DFT results

With PBEsol, we obtain for SnSi2C3 (Cmc21) a lowest optical phonon at the zone centre (negative if imaginary) of 140.9 cm⁻¹, a mean electronic relative permittivity of 8.210 and a long-wavelength refractive index (mean over directions) of 2.865. Calculations on K3NbO(HF2)F5 (C2/c) with r2SCAN yield an energy of formation of -3.00 eV per atom. With PBEsol0, we obtain for Al2PSb (P-4m2) (-1% uniaxial strain along [100]) a calculated smallest direct gap of 1.835 eV. Calculations on the (11-20) surface plane of Al2AsP (No. 160) (7.9 Å thick film) with HSE06@PBE yield a calculated smallest direct gap of 2.334 eV. With HSE06, we obtain for MgPd3S6 (No. 12) a calculated least direct gap of 1.23 eV. With PBEsol+DMFT at 600 K with a fixed double counting, we obtain for Co2NiSi (No. 216) (double counting: fixed, kelvin: 600) a magnetic ions' share of the states at the poorer edge of the gap by DMFT, taken as 0 if there is no gap or a wide band sets it of 0.0 %. With r2SCAN with independent particles and r2SCAN's gap, we obtain for LiO3V (No. 161) (gap: own, wavelength: 589, thickness: 500) an electronic permittivity by independent particles of 6.54. With r2SCAN, we obtain for N2Nd2O2Ti (No. 129) (NM calculation) a density of 6.58 g/cm³. With r2SCAN, we obtain for K3PrS3 (No. 161) a volume of 27.9 Å³ per atom. With PBEsol, we obtain for rock-salt ScSb (Fm-3m) (-1% biaxial strain in the (110) plane) a resistivity at 300 K of 14.7 μΩ cm. Calculations on Be2CaF6 (No. 3) with HSE06 yield a calculated band gap of 10.07 eV. Calculations on Nb2PdSe5 (No. 12) with r2SCAN+rVV10, from the Fermi surface yield a mean plasma frequency of 1.04 eV. When HfSiO4 (I41/amd) is measured, the formation enthalpy is -2050.6 kJ/mol (hafnon (zircon structure), 298 K, drop solution calorimetry). With MACE-MPA-0 (machine-learned potential), we obtain for HfSiO4 (I41/amd) an energy of formation of -3.37 eV per atom. Experimentally, CCdO3 (R-3c) at ambient pressure has a highest zone-centre phonon of 1393 cm⁻¹ (powder, Raman at ambient conditions). Calculations on calcite-type CCdO3 (under 12 GPa) with PBEsol (remark: without LO-TO splitting) yield a top optical phonon of 1456 cm⁻¹. Calculations on O6SnSrTe (No. 149) with a calculation of effective masses (r2SCAN on HSE06's structure, without spin-orbit coupling) yield a mean hole mass of 6.77 mₑ, a density-of-states mass of the electrons of 0.44 mₑ, an electron mass in the lightest direction of 0.40 mₑ, an electron mass in the heaviest direction of 0.57 mₑ, an electrons' distance to the next band at their edge of 3.18 eV and a density-of-states mass of the holes of 10.02 mₑ. Calculations on O7P4S (No. 8) (gap: G0W0) with the Bethe-Salpeter equation (on r2SCAN's bands, from G0W0's gap) yield a calculated photon energy of the first bright exciton (counted from G0W0's gap) of 5.47 eV.